Calculated properties

Formula, Symmetry, System, Method, Remark, Result, experimental value
rhombohedral BiAlO3, No. 161, "point defect Na_{Bi}, 1/8 substitution", TM, -, calculated width of the largest electronic gap close to E_F 3.260 eV; calculated energy gap between occupied and unoccupied states 0.000 eV, -
Rb2AuBi, No. 63, "point defect Pt_{Au}, 1/8 substitution", BEEF-vdW, -, calculated width of the largest electronic gap close to E_F 0.503 eV; calculated energy gap between occupied and unoccupied states 0.053 eV, -
CsK2InCl6, No. 146, "neutral point defect K_{Cs}, 40-atom simulation cell", DFT-HSE06, -, calculated width of the largest electronic gap close to E_F 5.090 eV; calculated energy gap between occupied and unoccupied states 5.090 eV, -
NbS2H, -, "point defect Se_{S} in a sheet, 1/18 substitution", DFT-PBEsol, -, calculated width of the largest electronic gap close to E_F 2.386 eV; calculated energy gap between occupied and unoccupied states 2.386 eV, -
Y2MnSnO6, No. 146, "neutral point defect H_{i}, 40-atom simulation cell", DD-r2SCANH, -, calculated width of the largest electronic gap close to E_F 1.903 eV; calculated energy gap between occupied and unoccupied states 1.903 eV; total spin moment m_s of the cell 19 μB; maximum site-projected spin moment 4.580 μB, -
Ga2S3, No. 109, "point defect Al_{Ga}, 1/16 substitution", DFT-HSE06, -, calculated width of the largest electronic gap close to E_F 3.673 eV; calculated energy gap between occupied and unoccupied states 3.673 eV, "undoped Ga2S3 (monoclinic, Cc): band gap = 3.05 eV (single crystal, 300 K, thermoreflectance)"
Na2PbMnBr6, R3, -, vdW-DF2, -, calculated width of the largest electronic gap close to E_F 1.616 eV; calculated energy gap between occupied and unoccupied states 1.616 eV, -
ordered GaTeBr0.5I0.5, No. 8, -, v2-sregTM, -, calculated width of the largest electronic gap close to E_F 1.149 eV; calculated energy gap between occupied and unoccupied states 1.149 eV, -
CaMg3C4O12, No. 155, "point defect S_{O} (site 2 of 3), 1/24 substitution", DFT-HSE06, -, calculated width of the largest electronic gap close to E_F 4.941 eV; calculated energy gap between occupied and unoccupied states 4.941 eV, -
CsCaMnCl6, No. 5, "neutral point defect Cl_{i}, 27-atom simulation cell", HISS, doubtful, calculated width of the largest electronic gap close to E_F 1.791 eV, -
Mg2GeSe4, No. 121, -, DFT-HSE06, -, calculated width of the largest electronic gap close to E_F 3.074 eV; calculated energy gap between occupied and unoccupied states 3.074 eV, "Mg2GeSe4 (orthorhombic, Pnma): band gap = 2.02 eV (single crystal)"
braggite PdPt3S4, -, -, N12, -, calculated width of the largest electronic gap close to E_F 0.294 eV; calculated energy gap between occupied and unoccupied states 0.294 eV, -
Na4TlI5, No. 71, "point defect Pb_{Na} (site 1 of 2), 1/12 substitution", N12-SX, -, calculated width of the largest electronic gap close to E_F 2.521 eV; calculated energy gap between occupied and unoccupied states 0.739 eV; total spin moment m_s of the cell 1 μB; maximum site-projected spin moment 0.303 μB, -
zircon LuVO4, -, "point defect Sr_{Lu}, 1/6 substitution", DFT-HSE06, -, calculated width of the largest electronic gap close to E_F 4.088 eV; calculated energy gap between occupied and unoccupied states 0.000 eV; total spin moment m_s of the cell 1 μB; maximum site-projected spin moment 0.139 μB, undoped LuVO4 (I41/amd): band gap = 3.8 eV (single crystal)
Li2CrCl4, C2/c, "Cd substituting for Li (6-fold site), 1 in 8", LAK, not the ground state, calculated width of the largest electronic gap close to E_F 0.782 eV; calculated energy gap between occupied and unoccupied states 0.000 eV, -
ordered MoS1.25Se0.5Te0.25, -, two-dimensional crystal, DFT-HSE06, -, calculated width of the largest electronic gap close to E_F 2.060 eV; calculated energy gap between occupied and unoccupied states 2.060 eV, -